orthorhombic Pd18Co2La3Si6 (space group Immm) / r2SCAN meta-GGA (remark: the magnetic order is undecided) / largest site-resolved magnetic moment 1.83 μB / saturation magnetic polarisation Js 0.00 T / abs(P(EF)) 0.00 % / ferromagnetic stabilization energy relative to the lowest competing magnetic order -3 meV per magnetic atom
hexagonal gadolinium indate(11-20) surface / r2SCAN meta-GGA / surface ionization potential (IP) 5.86 eV
monoclinic Ca4Cd2SbAsBi2 (space group Cm), on the lattice of Ca4Zn2SbAsBi2 / DFT (PBEsol) (remark: without LO-TO splitting) / highest phonon wavenumber at q = 0 (without LO–TO splitting) 247 1/cm
Ru2As3P (space group Pm), holes / r2SCAN with spin–orbit coupling (remark: The undoped crystal's own electrons and holes change the coefficient by 10 μV/K or more up to 10¹⁸ per cm³ at 600 K and up to 10²⁰ at 900 K, and the second set's often at heavier doping and lower temperature too. Those values hang on the gap, and on giving electrons and holes the same relaxation time. r2SCAN usually makes a gap too narrow. HSE06 gives these bands a gap of 0.84 eV) / (PF/τ)_max (300 K) 18 ×10¹⁰ W/(m K² s) / (PF/τ)_max (600 K) 60 ×10¹⁰ W/(m K² s) / (PF/τ)_max (900 K) 95 ×10¹⁰ W/(m K² s)
monoclinic ScCe2Rb3S6 (space group C2/m) / r2SCAN+rVV10 / scandium electric field gradient (Vzz) 0.36 ×10²¹ V/m² / asymmetry parameter of the electric field gradient at Sc 0.24 / absolute value of the nuclear quadrupole coupling constant of scandium 1.91 MHz / highest nuclear quadrupole resonance frequency of scandium 0.407 MHz
rhombohedral Ca2RbO6At (space group R-3) / r2SCAN+D3(BJ)-ATM / static k value 8.9
AlSb (space group F-43m), at 3 GPa / MS-PBEl / volume per atom 28.6 Å3/atom [expt.: AlSb (F-43m) at ambient pressure: volume 28.86 Å³/atom (diffraction)]
tetragonal Co4VTi5 (space group P4/mmm) / r2SCAN meta-GGA / intraband plasma frequency 3.35 eV / RMS Fermi velocity 2.96 ×10⁵ m/s / bulk resistivity × electron mean free path 14.8 ×10⁻¹⁶ Ω m² / smallest intraband plasma frequency 2.21 eV / ωp,max 3.79 eV / resistivity scaling figure of merit ρλ for the best axis 11.8 ×10⁻¹⁶ Ω m²
trigonal InAcTeO6 (space group P-31c) / r2SCAN meta-GGA / mh (∥ ab) 5.6 m₀ / c-axis hole mass mh,c 3.0 m₀
trigonal Ca10P6O24Se (space group P-3) / HSE06 hybrid DFT / calculated band-gap energy 4.97 eV
orthorhombic Ga2Mg3Y (space group Immm) / r2SCAN meta-GGA / yttrium 4d occupation number per atom 2.3 / Y 4d-band center vs. EF (occupied states) -2.09 eV / gallium 4s occupation number per atom 1.4 / Ga 4s-band center vs. EF (occupied states) -6.63 eV / gallium 4p occupation number per atom 3.3 / Ga 4p-band center vs. EF (occupied states) -2.32 eV
trigonal Cd2CaTl3F9 (space group P-3m1) / r2SCAN meta-GGA / energy separation between the two highest valence bands 0.00 eV
triclinic Na2Be4B4O11 (space group P1) / revTPSS / formation enthalpy -2.49 eV per atom
arsenopyrite-type RuSbS / a thermal average over PBEsol's bands (fitted to HSE06's, with spin-orbit coupling) / electron conductivity effective mass (HSE06) 1.887 m₀ / conductivity effective mass of holes from the HSE06 band structure 0.630 m₀
Bi(0001) on MgB-ended MgB2(10−14) (aluminium diboride structure) / r2SCAN+rVV10 (remark: this method failed its lab check) / interface separation energy 0.98 J m-2 / Wad (capped at 2γ_metal) 0.62 J m-2 / wetting angle 0 deg
hexagonal V3Ta2Ge (space group P63/mmc) / r2SCAN meta-GGA / volume per atom 14.9 Å3/atom
Y5PtSb2 (space group Pnma) / r2SCAN+rVV10 / rigidity modulus 38.3 GPa / Young's modulus E 96.9 GPa / Poisson's ratio 0.27 / D_calc 6.77 g/cm³ / inverse volume compressibility 68.2 GPa / universal anisotropy factor AU 0.40
monoclinic AlNaP2Se6 (space group C2) / r2SCAN+D3(BJ)-ATM / volume per atom 24.4 Å3/atom
orthorhombic TiNaRbO3 (space group Cmcm) / HSE06 hybrid DFT / formation enthalpy -2.52 eV per atom
LaCu4P3 (space group P4/mmm) / r2SCAN meta-GGA / λ at the reflectance dip 520 nm / reflectance at the local minimum of the reflection spectrum 32 %
monoclinic Sr2B2O5(001) on a cubic LaAlO3(110) substrate / r2SCAN+rVV10 with HSE06 band edges / valence band offset Ev(Sr2B2O5) − Ev(LaAlO3) -0.42 eV / conduction band offset Ec(Sr2B2O5) − Ec(LaAlO3) 0.88 eV
orthorhombic Re4GdSi2 (space group Pnnm) / r2SCAN meta-GGA / distance between the nearest rhenium and silicon atoms 2.44 Å / distance between the nearest gadolinium and silicon atoms 3.01 Å
monoclinic TiMn2Te6 (space group C2/m), at 300 K / r2SCAN+rVV10 (remark: metallic, and in good metals electrons carry most of the heat; the lattice part leaves out scattering by electrons, so may be too high) / grain-interior phonon thermal conductivity parallel to a at 100 nm grain size 1.2 W/(m·K) / phonon thermal conductivity in the b direction inside one 100 nm grain 3.6 W/(m·K) / grain-interior phonon thermal conductivity parallel to c at 100 nm grain size 0.98 W/(m·K)
monoclinic C8H4Cl2S8 (space group C2/m) / r2SCAN+rVV10 / volume per atom 15.4 Å3/atom [expt.: volume 16.97 Å³/atom (293 K, diffraction)]
filled skutterudite Ru4SrSb12 / r2SCAN meta-GGA / average on-site IFC (Sr) 36 N/m / average on-site IFC (Ru) 198 N/m / average on-site IFC (Sb) 132 N/m
tetragonal Cr12Ga2Zn3S24 (space group I-4m2), at 300 K / r2SCAN meta-GGA / κL 16 W/(m·K) / kL (no isotope scattering) 16 W/(m·K) / polycrystalline lattice thermal conductivity (100 nm grain size) 5.8 W/(m·K) / lattice heat diffusivity 8.1 mm²/s / volumetric heat capacity at constant volume 2.00 MJ/(m³ K) / heat-capacity-weighted phonon–phonon linewidth in per cent of frequency 0.57
orthorhombic BiCa3P (space group Pnma), hole transport / r2SCAN with spin–orbit coupling (remark: The undoped crystal's own electrons and holes change the coefficient by 10 μV/K or more up to 10¹⁸ per cm³ at 900 K, and the second set's often at heavier doping and lower temperature too. Those values hang on the gap, and on giving electrons and holes the same relaxation time. r2SCAN usually makes a gap too narrow) / Seebeck coefficient α for a doping density of 1e+18/cm³ at 900 K 609 μV/K / Seebeck coefficient α for a doping density of 1e+19/cm³ at 900 K 426 μV/K / Seebeck coefficient α for a doping density of 1e+20/cm³ at 900 K 241 μV/K / Seebeck coefficient α for a doping density of 1e+21/cm³ at 900 K 85 μV/K
HfC/O-terminated diamond(001) interface / r2SCAN meta-GGA / interfacial energy -0.60 J m-2
orthorhombic AlGa3PAs3 (space group Pmm2), +1% biaxial strain in the (001) plane / DFT-LDA / strain energy 1.613 meV/atom / half-trace of the in-plane stress tensor (compression negative) 1.198 GPa
rhombohedral AuPt2Fe (space group R-3m) / r2SCAN meta-GGA / Re(ε) at 633 nm -13 / imaginary part of the dielectric function at 633 nm 20
triclinic InAlIr2O8 (space group P-1) / revTPSS (remark: doubtful: it includes the strain energy of another functional's geometry) / formation enthalpy -1.28 eV per atom
wurtzite gallium nitride, arsenic–lithium defect pair (As_{N}–Li_{Ga}) / HSE06 hybrid DFT (remark: As_N–Li_Ga can rearrange into a lower defect) / E_bind for EF at midgap (positive means attraction) 1.04 eV / E_bind for EF at the CBM (positive means attraction) 0.49 eV / E_bind for neutral defects (positive means attraction) 2.20 eV